Simulation summary

Crystal & Symmetry & System & Method & Result & lab value \\
\hline
Ca3MgPb2 & I-42d & - & r²SCAN & magnetic moment per atom 0.00 μ_B/atom & - \\
tetragonal NaHfRuH$_{6}$ & I$\bar{4}$, No. 82 & - & r²SCAN & magnetic moment per atom 0.00 μ_B/atom & - \\
orthorhombic LiCuAl$_{2}$ & Cmmm, No. 65 & - & a learned potential, on a structure that the potential relaxed and DFT didn't & volume of the MLFF-optimized structure without DFT optimization 15.29 A^3/atom; formation energy from a machine-learning potential on its own relaxed structure without DFT relaxation -0.181 eV atom⁻¹; machine-learned force field energy above the hull of competing phases (MLFF-optimised geometry, not optimised by DFT) 28 meV per atom & - \\
tetragonal KRuAs & P4/nmm, No. 129 & - & r2SCAN+rVV10 & cell volume per atom 28.1 A^3/atom & - \\
monoclinic Au$_{2}$V$_{2}$F$_{15}$ & C2/m, No. 12 & - & r2SCAN+U & cell volume per atom 17.1 A^3/atom & - \\
Ba4PtN2 & P2/m & - & r2SCAN+rVV10 & magnetic moment per atom 0.00 μ_B/atom & - \\
tetradymite (Bi$_{2}$Te$_{2}$S) & - & - & rev-vdW-DF2 & magnetic moment per atom 0.00 μ_B/atom & - \\
hexagonal Sr$_{3}$(BO$_{3}$)P & P6$_{3}$/mmc, No. 194 & - & HSE06 & calculated minimum direct band gap 3.16 eV & - \\
orthorhombic TlCu$_{2}$GaSe$_{4}$ & Pmn2$_{1}$, No. 31 & - & r²SCAN & ρ$_{calc}$ 6.28 g/cm3; signed distance to the hull of all other phases (positive above) 25 meV per atom; atomisation energy per atom 3.28 eV atom⁻¹; DOS(E$_{F}$) 0.01 per eV per atom & - \\
hexagonal Mg$_{2}$Ti$_{3}$O$_{8}$ & P6$_{3}$mc, No. 186 & neutral Mg-site vacancy (4-fold site), supercell size: 26 atoms & LAK & total spin magnetic moment of the cell 2 Bohr magnetons; max. atomic spin moment m$_{s}$ 0.584 Bohr magnetons & - \\
rock-salt tantalum carbide & - & - & LDA & cell volume per atom 10.7 A^3/atom & volume = 11.04 Å³/atom (diffraction) \\
hexagonal KI (potassium iodide) & P6$_{3}$/mmc, No. 194 & - & GGA-PBE & cell volume per atom 57.2 A^3/atom & KI (Fm-3m): volume = 43.78 Å³/atom (diffraction) \\